Simulation summary

NiTcO$_{3}$ [R3c, No. 161], transition: Néel | PBE force theorem, mean field | mean-field Néel temperature from the magnetic force theorem: 731 K
SnOF2 [C2/c] | r2SCAN+rVV10 | calculated E$_{g}$^dir: 2.79 eV
Cs$_{2}$EuF$_{6}$ [I4/mmm, No. 139] | r2SCAN | K$_{0}$: 14 GPa
ZrSnS$_{3}$Se [P3m1, No. 156], +0.75% axial strain in the [1$\bar{1}$00] direction | PBE+D3(BJ) | hole conductivity effective mass (directional harmonic mean): 0.310 m_0 | elastic strain energy: 0.439 meV/atom | uniaxial stress σ (positive in tension): 0.860 GPa
TiVH$_{4}$ [P4/mmm, No. 123] | r2SCAN | ω$_{max}$(Γ) without LO-TO splitting: 1348 1/cm | wavenumber of the softest optical phonon: 224 1/cm | in-phase vibration frequency of H and its periodic replicas: 1235 1/cm
CaTiF$_{6}$ [R$\bar{3}$, No. 148] | r2SCAN+U | density ρ: 2.54 g/cm^3 | formation energy ΔE$_{cp}$ relative to the most competing phases: -54 meV/atom
Ta$_{2}$IrCu [I4/mmm, No. 139] | SevenNet-0 (machine-learned potential) | softest optical mode frequency at q = 0 (negative if unstable): 52.01 1/cm
BeGeN$_{2}$ [Cm, No. 8] | HSE06 | volume per atom: 9.2 Å3/atom
rock-salt ScAs [Fm$\bar{3}$m, No. 225], at p = 8 GPa | PBEsol | cell length a: 5.278 angstrom | density ρ: 5.416 g/cm^3 | average nearest-neighbor distance: 2.639 angstrom | shortest Sc–neighbor distance in the first coordination shell: 2.639 angstrom | maximum distance from Sc to its first-shell neighbors: 2.639 angstrom | relative volume variation: -7.181 %; vs experiment: ScAs (rock salt (NaCl-type), Fm-3m) at ambient pressure: a = 5.464 Å (300 K, powder XRD)
RbLi2P [Pmmn], gap: HSE06, wavelength: 589, thickness: 500 | an independent-particle absorption spectrum (r2SCAN, shifted to HSE06's gap) | calculated energy of the absorption threshold above the fundamental gap: 0.54 eV | refractive index at a wavelength of 589 nm: 2.63 | birefringence value (Δn) at λ = 589 nm: 0.318
YScInN$_{3}$ [I4mm, No. 107] | PET-MAD-S 1.6 (machine-learned potential) | K$_{0}$: 176 GPa
Ta$_{2}$H [C222, No. 21] | r2SCAN | density ρ: 15.63 g/cm^3 | formation energy ΔE$_{cp}$ relative to the most competing phases: 42 meV/atom | cohesive energy E$_{c}$: 6.23 eV per atom | total DOS at the Fermi energy: 0.49 per eV per atom
BaAlGa [P$\bar{6}$m2, No. 187] | PBEsol | softest optical mode frequency at q = 0 (negative if unstable): 85.51 1/cm | phonon resistivity ρ$_{ph}$ perpendicular to c at T = 300 K: 91.21 micro-ohm cm | c-axis ρ$_{e}$-ph at 300 K: 236.3 micro-ohm cm | e-ph coupling constant: 0.642 | electron mean free path at 300 K: 3.031 nm
SrZn$_{2}$As$_{2}$ [P$\bar{3}$m1, No. 164], temperature: 300, grain: 50 | Boltzmann equation in r2SCAN | orientation-averaged phonon thermal conductivity at 300 K from r²SCAN Boltzmann transport calculations: 5.01 W m⁻¹ K⁻¹ | phonon thermal conductivity for 50 nm grains at 300 K calculated with r2SCAN: 2.7 W m⁻¹ K⁻¹
SrGaSi [Pmma, No. 51], superlattice with a 1 + 1 repeat | PBE | enthalpy of formation: -0.43 eV per atom
Na$_{2}$HgS$_{2}$ [I4/mmm, No. 139] | PBEsol | calculated lowest direct bandgap: 1.826 eV
TaO(PO4) [P4/nmm] | PBE0 | calculated E$_{g}$^dir: 6.80 eV | density ρ: 5.80 g/cm^3
TiSiC2 [P3m1], +2% uniaxial strain along [1-100] | PBEsol0 | calculated E$_{g}$: 2.31 eV
rock-salt NaCl [Fm$\bar{3}$m, No. 225], -1.6% axial strain in the [110] direction | PBEsol | softest optical mode frequency at q = 0 (negative if unstable): 168.7 1/cm
α-LiAlO2 [R-3m], at 4.5 GPa | HSE06@PBE | calculated lowest direct bandgap: 8.723 eV
TiNiGe [F$\bar{4}$3m, No. 216], cell parameters taken from TiPtGe | PBEsol | largest on-site spin moment: 0.000 Bohr magnetons
ordered HfS$_{0.5}$SeTe$_{0.5}$ [Pm, No. 6], isolated sheet, 1 monolayer | PBE+D3(BJ) | cleavage energy: 0.40 J m-2
berndtite (SnS$_{2}$) [P$\bar{3}$m1, No. 164], (0001)-plane biaxial strain: -2% | HSE06 | calculated E$_{g}$: 2.09 eV; vs experiment: unstrained SnS2 (berndtite, P-3m1): band gap 2.1 eV
Ra$_{3}$Pb [P6$_{3}$/mmc, No. 194] | PBE | net magnetization: 0.00 μB per atom
TaSiB$_{2}$ [R$\bar{3}$m, No. 166], cell parameters taken from TaSiC$_{2}$ | PBE | N(E) within ~0.2 eV of E$_{F}$: 0.479 states/eV per atom | mean carrier speed at the Fermi energy: 5.947 10⁵ m/s
NaZn$_{4}$Sb$_{3}$ [P6$_{3}$/mmc, No. 194] | r2SCAN | plasmonic quality factor −ε$_{1}$/ε$_{2}$ at 555 nm: 0.00 | R(555 nm): 44 % | daylight transmittance at a film thickness of 10 nm: 31 % | reflectivity difference ΔR between polarisations at λ = 555 nm: 2 points
ordered ZnS$_{0.5}$Te$_{0.5}$ [P3m1, No. 156], (0001)-plane biaxial strain: -2% | MACE-MPA-0+D3(BJ) (machine-learned potential) | volume per atom: 23.1 Å3/atom
vacancy-ordered double perovskite Rb$_{2}$HfCl$_{6}$ [Fm$\bar{3}$m, No. 225] | HSE06 | calculated E$_{g}$^dir: 5.41 eV
LaDySi (102) [Pnma, No. 62] | r2SCAN | E$_{surf}$: 1.06 J m-2
Li$_{3}$Ni$_{2}$ [I4$_{1}$/amd, No. 141] | r2SCAN | net magnetization: 0.00 μB per atom
Ti$_{3}$Se$_{5}$S, isolated sheet, isotropic in-plane strain of +1% | revPBE | N(E) within ~0.2 eV of E$_{F}$: 0.216 states/eV per atom
Cs2TiMoN4 [F-43m] | LDA | net magnetization: 0.00 μB per atom